First-principles data

Calculations on SrIrCu2 in R-3m with r²SCAN yield a hull distance of 78 meV per atom, a crystal binding energy relative to isolated atoms of 4.28 eV atom⁻¹, a DOS(E$_{F}$) of 0.49 per eV per atom, a band value of the electronic specific heat coefficient of 4.60 mJ/(mol K²), a density of 8.46 g/cm3 and an E$_{form}$ (SOC) of -0.104 eV atom⁻¹. With r²SCAN, we obtain for Zr2Fe2In in Cmmm a hull distance of 128 meV per atom, a crystal binding energy relative to isolated atoms of 4.79 eV atom⁻¹, a DOS(E$_{F}$) of 0.58 per eV per atom, a band value of the electronic specific heat coefficient of 6.85 mJ/(mol K²) and a density of 7.44 g/cm3. Calculations on tetragonal Ni$_{14}$SbTi in P4/mmm, no. 123 with r²SCAN yield a hull distance of 57 meV per atom, a crystal binding energy relative to isolated atoms of 4.61 eV atom⁻¹, a DOS(E$_{F}$) of 1.12 per eV per atom, a band value of the electronic specific heat coefficient of 42.2 mJ/(mol K²), a density of 9.13 g/cm3 and an E$_{form}$ (SOC) of -0.090 eV atom⁻¹. Calculations on tetragonal AuIn$_{2}$Mg$_{4}$ in I4/mmm, no. 139 with r²SCAN yield a hull distance of 9 meV per atom, a crystal binding energy relative to isolated atoms of 2.44 eV atom⁻¹, a DOS(E$_{F}$) of 0.32 per eV per atom, a band value of the electronic specific heat coefficient of 5.25 mJ/(mol K²), a density of 5.60 g/cm3 and an E$_{form}$ (SOC) of -0.297 eV atom⁻¹. Calculations on BaNiGe in Pnma with r²SCAN yield a hull distance of 0.0 meV per atom, a crystal binding energy relative to isolated atoms of 4.07 eV atom⁻¹, a DOS(E$_{F}$) of 0.65 per eV per atom, a band value of the electronic specific heat coefficient of 4.56 mJ/(mol K²) and a density of 5.90 g/cm3. With r²SCAN, we obtain for cubic Al$_{3}$RuZr in Pm-3m, no. 221 a hull distance of 73 meV per atom, a crystal binding energy relative to isolated atoms of 5.18 eV atom⁻¹, a DOS(E$_{F}$) of 0.39 per eV per atom, a band value of the electronic specific heat coefficient of 4.60 mJ/(mol K²) and a density of 5.56 g/cm3. Calculations on orthorhombic Fe$_{6}$In$_{6}$Sc in Immm, no. 71 with r²SCAN yield a hull distance of 87 meV per atom, a crystal binding energy relative to isolated atoms of 3.61 eV atom⁻¹, a DOS(E$_{F}$) of 0.59 per eV per atom, a band value of the electronic specific heat coefficient of 18.2 mJ/(mol K²) and a density of 7.94 g/cm3. Calculations on tetragonal AsAu in P4$_{2}$/mmc, no. 131 with r²SCAN yield a hull distance of 8 meV per atom, a crystal binding energy relative to isolated atoms of 3.18 eV atom⁻¹, a DOS(E$_{F}$) of 0.17 per eV per atom, a band value of the electronic specific heat coefficient of 0.78 mJ/(mol K²), a density of 9.31 g/cm3 and an E$_{form}$ (SOC) of -0.047 eV atom⁻¹. With r²SCAN, we obtain for tetragonal Ag$_{3}$Au$_{4}$Mn in I4/mmm, no. 139 a hull distance of 23 meV per atom, a crystal binding energy relative to isolated atoms of 3.32 eV atom⁻¹, a DOS(E$_{F}$) of 0.28 per eV per atom, a band value of the electronic specific heat coefficient of 5.28 mJ/(mol K²), a density of 14.12 g/cm3 and an E$_{form}$ (SOC) of -0.137 eV atom⁻¹. With r²SCAN, we obtain for tetragonal LaO$_{4}$Pd$_{2}$ in I4$_{1}$/a, no. 88 a hull distance of 0.0 meV per atom, a crystal binding energy relative to isolated atoms of 5.12 eV atom⁻¹, a DOS(E$_{F}$) of 0.54 per eV per atom, a band value of the electronic specific heat coefficient of 8.96 mJ/(mol K²) and a density of 7.61 g/cm3. Calculations on Na5Co3F12 in P-62m with r2SCAN+U yield a hull distance of 16 meV per atom, a DOS(E$_{F}$) of 0.48 per eV per atom, a band value of the electronic specific heat coefficient of 22.8 mJ/(mol K²) and a density of 3.63 g/cm3. Calculations on monoclinic C$_{2}$V$_{5}$ in C2/c, no. 15 with r²SCAN yield a hull distance of 42 meV per atom, a crystal binding energy relative to isolated atoms of 5.96 eV atom⁻¹, a DOS(E$_{F}$) of 0.39 per eV per atom, a band value of the electronic specific heat coefficient of 6.44 mJ/(mol K²) and a density of 6.25 g/cm3. Calculations on CePuH₄ (cerium plutonium hydride) in P4/mmm with r²SCAN yield a hull distance of 3 meV per atom, a crystal binding energy relative to isolated atoms of 3.41 eV atom⁻¹, a DOS(E$_{F}$) of 0.18 per eV per atom, a band value of the electronic specific heat coefficient of 2.46 mJ/(mol K²) and a density of 8.02 g/cm3. With r²SCAN, we obtain for tetragonal Mo$_{5}$TaW$_{4}$ in P4/mmm, no. 123 a hull distance of 4 meV per atom, a crystal binding energy relative to isolated atoms of 6.86 eV atom⁻¹, a DOS(E$_{F}$) of 0.49 per eV per atom, a band value of the electronic specific heat coefficient of 11.5 mJ/(mol K²), a density of 14.54 g/cm3 and an E$_{form}$ (SOC) of -0.057 eV atom⁻¹. With r2SCAN+rVV10, we obtain for orthorhombic CsNpTe$_{5}$Ti in Pmma, no. 51 a hull distance of 0.0 meV per atom, a crystal binding energy relative to isolated atoms of 3.95 eV atom⁻¹, a DOS(E$_{F}$) of 0.31 per eV per atom, a band value of the electronic specific heat coefficient of 5.84 mJ/(mol K²), a density of 6.44 g/cm3 and an E$_{form}$ (SOC) of -1.042 eV atom⁻¹. With r²SCAN, we obtain for SrCu₂GeSi in I4mm a hull distance of 29 meV per atom, a crystal binding energy relative to isolated atoms of 4.02 eV atom⁻¹, a DOS(E$_{F}$) of 0.31 per eV per atom, a band value of the electronic specific heat coefficient of 3.60 mJ/(mol K²) and a density of 5.88 g/cm3. With r²SCAN, we obtain for tetragonal B$_{2}$Fe$_{5}$VZr$_{2}$ in P4/mbm, no. 127 a hull distance of 209 meV per atom, a crystal binding energy relative to isolated atoms of 5.41 eV atom⁻¹, a DOS(E$_{F}$) of 0.75 per eV per atom, a band value of the electronic specific heat coefficient of 17.7 mJ/(mol K²) and a density of 7.50 g/cm3. With r²SCAN, we obtain for orthorhombic Fe$_{2}$PtRh in Pmmm, no. 47 a hull distance of 23 meV per atom, a crystal binding energy relative to isolated atoms of 5.38 eV atom⁻¹, a DOS(E$_{F}$) of 0.54 per eV per atom, a band value of the electronic specific heat coefficient of 5.04 mJ/(mol K²), a density of 12.57 g/cm3 and an E$_{form}$ (SOC) of -0.257 eV atom⁻¹. With r²SCAN, we obtain for cubic Au$_{4}$CaPd in F-43m, no. 216 a hull distance of 51 meV per atom, a crystal binding energy relative to isolated atoms of 3.75 eV atom⁻¹, a DOS(E$_{F}$) of 0.23 per eV per atom, a band value of the electronic specific heat coefficient of 3.24 mJ/(mol K²), a density of 13.39 g/cm3 and an E$_{form}$ (SOC) of -0.448 eV atom⁻¹. With r²SCAN, we obtain for Y2Cu4Ga3Al in P-4m2 a hull distance of 7 meV per atom, a crystal binding energy relative to isolated atoms of 4.08 eV atom⁻¹, a DOS(E$_{F}$) of 0.45 per eV per atom, a band value of the electronic specific heat coefficient of 10.7 mJ/(mol K²) and a density of 6.59 g/cm3. With r²SCAN, we obtain for cubic MoW in Fd-3m, no. 227 a hull distance of 7 meV per atom, a crystal binding energy relative to isolated atoms of 6.80 eV atom⁻¹, a DOS(E$_{F}$) of 0.51 per eV per atom, a band value of the electronic specific heat coefficient of 2.38 mJ/(mol K²), a density of 14.72 g/cm3 and an E$_{form}$ (SOC) of 0.008 eV atom⁻¹. Calculations on monoclinic Ca$_{3}$Cu$_{2}$Sn$_{4}$ in C2/m, no. 12 with r²SCAN yield a hull distance of 11 meV per atom, a crystal binding energy relative to isolated atoms of 3.52 eV atom⁻¹, a DOS(E$_{F}$) of 0.35 per eV per atom, a band value of the electronic specific heat coefficient of 7.47 mJ/(mol K²), a density of 5.45 g/cm3 and an E$_{form}$ (SOC) of -0.513 eV atom⁻¹. With r²SCAN, we obtain for hexagonal LaNiSi in P-6m2, no. 187 a hull distance of 35 meV per atom, a crystal binding energy relative to isolated atoms of 5.14 eV atom⁻¹, a DOS(E$_{F}$) of 0.73 per eV per atom, a band value of the electronic specific heat coefficient of 5.16 mJ/(mol K²) and a density of 6.07 g/cm3. Experimentally, LaNiSi (I41md) has a Sommerfeld coefficient of 8.88 mJ/(mol K²) (from the normal-state heat capacity, on a polycrystal). With r²SCAN, we obtain for monoclinic C$_{4}$Ti$_{5}$V in C2/m, no. 12 a hull distance of 109 meV per atom, a crystal binding energy relative to isolated atoms of 6.62 eV atom⁻¹, a DOS(E$_{F}$) of 0.67 per eV per atom, a band value of the electronic specific heat coefficient of 15.7 mJ/(mol K²) and a density of 4.80 g/cm3.